First-principles data

* YRhTe (yttrium rhodium telluride) in No. 216, (100) slab: r2SCAN+rVV10 surface energy 1.26 J/m2
* CaRhO3 in Cmcm: r2SCANh theoretical least direct gap 1.21 eV, density 5.76 g/cm³
* half-Heusler AsIrTi: HSE06 theoretical band gap 1.55 eV
* BaBiCsO6W in No. 216: r2SCAN energy of formation -2.23 eV/atom
* MoReS4 in Cm, sheet, 1 layer: PBE+D3(BJ) cleavage energy 0.58 J/m2
* Sb2I3Cl3 in R3: r2SCAN+D4 volume 40.1 Å³/atom
* BF4Li in No. 31: PBEsol energy of formation -2.97 eV/atom; vs experimental value: BF4Li (orthorhombic): formation enthalpy = -1876 kJ/mol (298.15 K)
* GeH3Rb in No. 8: r2SCAN+rVV10 change of the mean refractive index with pressure 71.88 10⁻³ per GPa, largest acousto-optic figure of merit for longitudinal sound 180.49 10⁻¹⁵ s³/kg, largest Brillouin figure n⁷p²/ρv 833.2 10⁻⁹ m² s/kg
* CsScI3 (cesium scandium iodide) in No. 194: r2SCAN+rVV10 density 4.72 g/cm³, energy above competing phases -9 meV/atom, states at Fermi level 0.41 per eV per atom
* Y-Mg-Tl compound Y3Mg2Tl in No. 164: LDA longitudinal speed of sound in a polycrystal 4.054 km/s, transverse speed of sound in a polycrystal 2.234 km/s, elastic Debye temperature 252.7 K
* rock-salt BTi: PBE volume 11.6 Å³/atom; vs experimental value: BTi (Pnma): volume = 10.67 Å³/atom (diffraction)
* tetragonal KN3: HSE06 theoretical least direct gap 5.53 eV
* SrN2 (strontium nitride) in No. 139: r2SCAN+rVV10 density 4.29 g/cm³, states at Fermi level 0.474 per eV per atom
* Mo2IrB2 (molybdenum iridium boride) in No. 58: r2SCAN energy of formation -0.43 eV/atom
* Sc3BC in R-3m: r2SCAN theoretical band gap 0.00 eV
* Cs2H2S in No. 99: r2SCAN+rVV10 net moment 0.00 μB/atom
* C15 LuNi2: PBEsol (remark: doubtful) Drude plasma energy (mean over directions) 3.261 eV, resistivity times mean free path, ρλ (mean over directions) 15.54 10⁻¹⁶ Ω m²
* Na3LiRe4O16 (sodium lithium rhenium oxide) in No. 10: HSE06 net moment 0.00 μB/atom
* RbBF4 in Pnma: r2SCAN+rVV10 density 3.28 g/cm³, energy above competing phases -304 meV/atom, cohesive energy 5.07 eV/atom
* CsRbI2 (cesium rubidium iodide) in No. 166: HSE06 net moment 0.00 μB/atom
* O5SbV in No. 15, H_i center: r2SCAN+rVV10, against HSE06's band edges interstitial hydrogen's donor level below the conduction-band bottom 0.47 eV, defect's deepest level, from the nearer band edge 0.47 eV
* K3As7 (potassium arsenide) in No. 146: r2SCAN theoretical band gap 1.71 eV
* half-Heusler LiMgSb in No. 216: HSE06 theoretical least direct gap 2.23 eV, density 3.53 g/cm³, energy above competing phases 203 meV/atom
* RbVF4 (rubidium vanadium fluoride) in No. 127: r2SCAN+U density 3.81 g/cm³